bcc Mo by PET-OMAD-S (machine-learned potential) => direction-averaged CLTE at room temperature 5.478 10⁻⁶/K, macroscopic Grüneisen parameter at room temperature 1.688, C<sub>p</sub>(300 K) 23.44 J/(mol K), standard entropy at 298.15 K 29.00 J/(mol K); vs measured: linear thermal expansion coefficient 5.2 10⁻⁶/K (bcc, 295 K), Grüneisen parameter 1.66 (bcc), heat capacity 5.61 cal/(mol K) (298.16 K), standard entropy 28.7 J/(mol K) (298.15 K, evaluated compilation)
Li<sub>4</sub>N<sub>3</sub>PZn<sub>4</sub> (#215) by PET-OMAD-S (machine-learned potential) => direction-averaged CLTE at room temperature 18.62 10⁻⁶/K, macroscopic Grüneisen parameter at room temperature 1.849, C<sub>p</sub>(300 K) 248.8 J/(mol K), standard entropy at 298.15 K 250.3 J/(mol K)
scheelite-type MoO<sub>4</sub>Sr by PET-OMAD-S (machine-learned potential) => direction-averaged CLTE at room temperature 12.60 10⁻⁶/K, macroscopic Grüneisen parameter at room temperature 1.165, C<sub>p</sub>(300 K) 117.24 J/(mol K), standard entropy at 298.15 K 138.06 J/(mol K); vs measured: linear thermal expansion coefficient 11.5 10⁻⁶/K (powder, 298 to 1273 K, high-temperature X-ray diffraction), Grüneisen parameter 0.995 (298 K, Hill average from single-crystal elastic constants, ultrasonic pulse), heat capacity 117.1 J/(mol K) (298 K), standard entropy 128.9 J/(mol K) (tetragonal, 298 K)
rock-salt AgBr (Fm-3m), at 8 GPa by PET-OMAD-S (machine-learned potential) => direction-averaged CLTE at room temperature 14.73 10⁻⁶/K, macroscopic Grüneisen parameter at room temperature 1.968, C<sub>p</sub>(300 K) 49.98 J/(mol K), standard entropy at 298.15 K 95.20 J/(mol K); vs measured: AgBr (Fm-3m) at ambient pressure: Grüneisen parameter 2.05 (298 K), heat capacity 52 J/(mol K) (298 K), standard entropy 107.1 J/(mol K) (298.15 K, evaluated compilation); AgBr (cubic, Fm-3m) at ambient pressure: linear thermal expansion coefficient 33.8 10⁻⁶/K
CsCl-type AlIr by GGA-PBE => direction-averaged CLTE at room temperature 8.397 10⁻⁶/K, macroscopic Grüneisen parameter at room temperature 2.136, C<sub>p</sub>(300 K) 45.88 J/(mol K), standard entropy at 298.15 K 55.84 J/(mol K)
ordered Hf<sub>0.75</sub>Ti<sub>0.25</sub>N (#221) by PET-OMAD-S (machine-learned potential) => direction-averaged CLTE at room temperature 8.880 10⁻⁶/K, macroscopic Grüneisen parameter at room temperature 2.249, C<sub>p</sub>(300 K) 39.32 J/(mol K), standard entropy at 298.15 K 41.24 J/(mol K)
ordered Hf<sub>0.5</sub>Zr<sub>0.5</sub>SiO<sub>4</sub> (#119) by GGA-PBEsol => direction-averaged CLTE at room temperature 2.753 10⁻⁶/K, macroscopic Grüneisen parameter at room temperature 0.722, C<sub>p</sub>(300 K) 100.98 J/(mol K), standard entropy at 298.15 K 88.80 J/(mol K)
rocksalt HRb by PET-OMAD-S (machine-learned potential) (remark: doubtful) => direction-averaged CLTE at room temperature 31.81 10⁻⁶/K, macroscopic Grüneisen parameter at room temperature 1.069, C<sub>p</sub>(300 K) 39.94 J/(mol K), standard entropy at 298.15 K 65.00 J/(mol K)
rocksalt MgS by GGA-PBEsol => direction-averaged CLTE at room temperature 14.94 10⁻⁶/K, macroscopic Grüneisen parameter at room temperature 1.649, C<sub>p</sub>(300 K) 45.98 J/(mol K), standard entropy at 298.15 K 50.28 J/(mol K); vs measured: linear thermal expansion coefficient 14.6 10⁻⁶/K (cubic), heat capacity 45.6 J/(mol K) (298.15 K, evaluated compilation), standard entropy 50.33 J/(mol K) (298.15 K)
B<sub>6</sub>HfTi<sub>2</sub> (#166) by PET-OMAD-S (machine-learned potential) => direction-averaged CLTE at room temperature 5.366 10⁻⁶/K, macroscopic Grüneisen parameter at room temperature 1.238, C<sub>p</sub>(300 K) 140.22 J/(mol K), standard entropy at 298.15 K 102.60 J/(mol K)
rock-salt LiBr (Fm-3m) by GGA-PBEsol => direction-averaged CLTE at room temperature 43.93 10⁻⁶/K, macroscopic Grüneisen parameter at room temperature 1.930, C<sub>p</sub>(300 K) 50.72 J/(mol K), standard entropy at 298.15 K 72.24 J/(mol K); vs measured: linear thermal expansion coefficient 49.8 10⁻⁶/K (300 K), Grüneisen parameter 1.88 (NaCl structure, 298 K, thermal expansion data), heat capacity 11.69 cal/(mol K) (298 K), standard entropy 74.3 J/(mol K) (298 K)
ordered RbI<sub>0.5</sub>Br<sub>0.5</sub> (#123) by GGA-PBE => direction-averaged CLTE at room temperature 48.91 10⁻⁶/K, macroscopic Grüneisen parameter at room temperature 1.788, C<sub>p</sub>(300 K) 53.46 J/(mol K), standard entropy at 298.15 K 118.76 J/(mol K)
rocksalt ClRb (#225) by GGA-PBE => direction-averaged CLTE at room temperature 42.01 10⁻⁶/K, macroscopic Grüneisen parameter at room temperature 1.654, C<sub>p</sub>(300 K) 52.18 J/(mol K), standard entropy at 298.15 K 98.44 J/(mol K); vs measured: linear thermal expansion coefficient 38.13 10⁻⁶/K (powder, 293 to 463 K, X-ray diffraction), Grüneisen parameter 1.606 (rock salt, 295 K), heat capacity 12.3 cal/(mol K) (298 K), standard entropy 95.9 J/(mol K) (B1, 298.15 K)
rocksalt CNb (#225) by GGA-PBEsol => direction-averaged CLTE at room temperature 5.637 10⁻⁶/K, macroscopic Grüneisen parameter at room temperature 1.940, C<sub>p</sub>(300 K) 37.54 J/(mol K), standard entropy at 298.15 K 35.18 J/(mol K); vs measured: linear thermal expansion coefficient 6.7 10⁻⁶/K (fcc), heat capacity 36.8 J/(mol K) (B1), standard entropy 34.98 J/(mol K) (single crystal, 298 K)
Li2O (Fm-3m) by GGA-PBE => direction-averaged CLTE at room temperature 20.30 10⁻⁶/K, macroscopic Grüneisen parameter at room temperature 1.391, C<sub>p</sub>(300 K) 54.45 J/(mol K), standard entropy at 298.15 K 37.53 J/(mol K); vs measured: linear thermal expansion coefficient 33.6 10⁻⁶/K (300 to 1280 K, mean linear coefficient), heat capacity 54.15 J/(mol K) (298.89 K, corrected for impurities), standard entropy 37.6 J/(mol K) (cubic, 298.15 K)
rocksalt LaP (#225) by GGA-PBEsol => direction-averaged CLTE at room temperature 9.126 10⁻⁶/K, macroscopic Grüneisen parameter at room temperature 1.456, C<sub>p</sub>(300 K) 47.80 J/(mol K), standard entropy at 298.15 K 66.48 J/(mol K); vs measured: heat capacity 44.36 J/(mol K) (single crystal, 300 K, relaxation calorimetry)
ordered Ta<sub>0.25</sub>Nb<sub>0.75</sub> (#225) by PET-OMAD-S (machine-learned potential) => direction-averaged CLTE at room temperature 8.107 10⁻⁶/K, macroscopic Grüneisen parameter at room temperature 1.641, C<sub>p</sub>(300 K) 24.38 J/(mol K), standard entropy at 298.15 K 39.05 J/(mol K)
rocksalt ClNa (#225) by GGA-PBEsol => direction-averaged CLTE at room temperature 37.95 10⁻⁶/K, macroscopic Grüneisen parameter at room temperature 1.644, C<sub>p</sub>(300 K) 50.50 J/(mol K), standard entropy at 298.15 K 71.86 J/(mol K); vs measured: linear thermal expansion coefficient 40.4 10⁻⁶/K (ClNa structure, 300 K, X-ray diffraction), Grüneisen parameter 1.63 (298 K, from measured expansion, compressibility, heat capacity), heat capacity 50.51 J/(mol K) (298 K), standard entropy 72.13 J/(mol K) (298.15 K)
rocksalt CaS (#225) by PET-OMAD-S (machine-learned potential) => direction-averaged CLTE at room temperature 12.22 10⁻⁶/K, macroscopic Grüneisen parameter at room temperature 1.297, C<sub>p</sub>(300 K) 46.78 J/(mol K), standard entropy at 298.15 K 56.82 J/(mol K); vs measured: linear thermal expansion coefficient 17 10⁻⁶/K (rock salt, 298 K), heat capacity 47.4 J/(mol K) (300 K), standard entropy 13.5 cal/(mol K) (crystalline solid, 298.15 K, low-temperature calorimetry)
MgLu (R-3m) by PET-OMAD-S (machine-learned potential) => direction-averaged CLTE at room temperature 14.64 10⁻⁶/K, macroscopic Grüneisen parameter at room temperature 1.292, C<sub>p</sub>(300 K) 48.44 J/(mol K), standard entropy at 298.15 K 81.14 J/(mol K)
ClH<sub>3</sub>K<sub>4</sub> (#221) by PET-OMAD-S (machine-learned potential) => direction-averaged CLTE at room temperature 13.91 10⁻⁶/K, macroscopic Grüneisen parameter at room temperature 0.531, C<sub>p</sub>(300 K) 170.88 J/(mol K), standard entropy at 298.15 K 256.56 J/(mol K)
As<sub>4</sub>LaSc<sub>3</sub> (#221) by GGA-PBEsol => direction-averaged CLTE at room temperature 11.64 10⁻⁶/K, macroscopic Grüneisen parameter at room temperature 1.613, C<sub>p</sub>(300 K) 192.16 J/(mol K), standard entropy at 298.15 K 266.48 J/(mol K)
rock-salt ZrC (Fm-3m), at 16 GPa by PET-OMAD-S (machine-learned potential) => direction-averaged CLTE at room temperature 4.848 10⁻⁶/K, macroscopic Grüneisen parameter at room temperature 1.604, C<sub>p</sub>(300 K) 36.56 J/(mol K), standard entropy at 298.15 K 31.08 J/(mol K); vs measured: ZrC (B1, Fm-3m) at ambient pressure: linear thermal expansion coefficient 6.73 10⁻⁶/K; ZrC (Fm-3m) at ambient pressure: heat capacity 37.899 J/(mol K) (single crystal, 298.15 K); ZrC (cubic, Fm-3m) at ambient pressure: standard entropy 33.3 J/(mol K) (298 K)
Cd2TiSnO6 (R3) by PET-OMAD-S (machine-learned potential) => direction-averaged CLTE at room temperature 9.156 10⁻⁶/K, macroscopic Grüneisen parameter at room temperature 1.461, C<sub>p</sub>(300 K) 202.9 J/(mol K), standard entropy at 298.15 K 220.5 J/(mol K)
B1 BaO, at 3 GPa by GGA-PBEsol => direction-averaged CLTE at room temperature 10.29 10⁻⁶/K, macroscopic Grüneisen parameter at room temperature 1.457, C<sub>p</sub>(300 K) 47.46 J/(mol K), standard entropy at 298.15 K 70.92 J/(mol K); vs measured: BaO (B1, Fm-3m) at ambient pressure: linear thermal expansion coefficient 17.8 10⁻⁶/K (293 to 1148 K); BaO (Fm-3m) at ambient pressure: heat capacity 47.3 J/(mol K) (298.15 K, evaluated compilation), standard entropy 72.07 J/(mol K) (298 K); BaO (rock salt, Fm-3m) at ambient pressure: Grüneisen parameter 1.555 (280 K)
rock-salt NaBr (Fm-3m) by PET-OMAD-S (machine-learned potential) => direction-averaged CLTE at room temperature 40.85 10⁻⁶/K, macroscopic Grüneisen parameter at room temperature 1.665, C<sub>p</sub>(300 K) 51.58 J/(mol K), standard entropy at 298.15 K 86.88 J/(mol K); vs measured: linear thermal expansion coefficient 42 10⁻⁶/K (rocksalt, 293 K), Grüneisen parameter 1.56, heat capacity 51.38 J/(mol K) (298 K), standard entropy 86.82 J/(mol K) (single crystal, 298.15 K, low-temperature calorimetry)
L10 CuPd by GGA-PBEsol => direction-averaged CLTE at room temperature 12.24 10⁻⁶/K, macroscopic Grüneisen parameter at room temperature 2.200, C<sub>p</sub>(300 K) 49.36 J/(mol K), standard entropy at 298.15 K 69.60 J/(mol K)
rock-salt ScN (Fm-3m) by PET-OMAD-S (machine-learned potential) => direction-averaged CLTE at room temperature 7.877 10⁻⁶/K, macroscopic Grüneisen parameter at room temperature 1.643, C<sub>p</sub>(300 K) 37.84 J/(mol K), standard entropy at 298.15 K 29.70 J/(mol K); vs measured: linear thermal expansion coefficient 8.4 10⁻⁶/K (face-centred cubic, 293 to 1343 K), heat capacity 37.1 J/(mol K) (298.15 K), standard entropy 7.1 cal/(mol K) (298 K)
B3PN2 (Imm2) by GGA-PBEsol => direction-averaged CLTE at room temperature 2.728 10⁻⁶/K, macroscopic Grüneisen parameter at room temperature 0.888, C<sub>p</sub>(300 K) 69.06 J/(mol K), standard entropy at 298.15 K 36.492 J/(mol K)
rocksalt CTi (#225) by GGA-PBEsol => direction-averaged CLTE at room temperature 5.508 10⁻⁶/K, macroscopic Grüneisen parameter at room temperature 1.565, C<sub>p</sub>(300 K) 34.08 J/(mol K), standard entropy at 298.15 K 23.68 J/(mol K); vs measured: linear thermal expansion coefficient 7.4 10⁻⁶/K (B1 (NaCl), MC_x), heat capacity 33.79 J/(mol K) (298 K), standard entropy 24 J/(mol K) (NaCl type, 298 K)
ordered GaSb<sub>0.75</sub>As<sub>0.25</sub> (#215) by GGA-PBEsol => direction-averaged CLTE at room temperature 6.268 10⁻⁶/K, macroscopic Grüneisen parameter at room temperature 0.711, C<sub>p</sub>(300 K) 47.62 J/(mol K), standard entropy at 298.15 K 75.46 J/(mol K)
rock-salt BaTe (Fm-3m) by DFT-LDA => direction-averaged CLTE at room temperature 13.48 10⁻⁶/K, macroscopic Grüneisen parameter at room temperature 1.431, C<sub>p</sub>(300 K) 50.02 J/(mol K), standard entropy at 298.15 K 98.26 J/(mol K); vs measured: standard entropy 99.6 J/(mol K) (298 K)